DFT results

| formula | space group | lab value | method | result |
|---|---|---|---|---|
| KMgVCl6 | C2/c | - | DFT-HSE06 | sizes of the largest moments within atomic spheres (V) 1.75 μB |
| LiFeP2O7 | C2 | LiFeP2O7 (P21): ordered moment = 4.6 μB (for Fe, at 1.5 K) | DFT-HSE06 | sizes of the largest moments within atomic spheres (Fe) 4.08 μB |
| double perovskite Ca3ReO6 | - | - | DFT-HSE06 | sizes of the largest moments within atomic spheres (Re) 0.44 μB |
| BaSr2PtO6 | P2_1/c, #14 | - | DFT-HSE06 | sizes of the largest moments within atomic spheres (Pt) 0.71 μB; sizes of the largest moments within atomic spheres (O) 0.17 μB |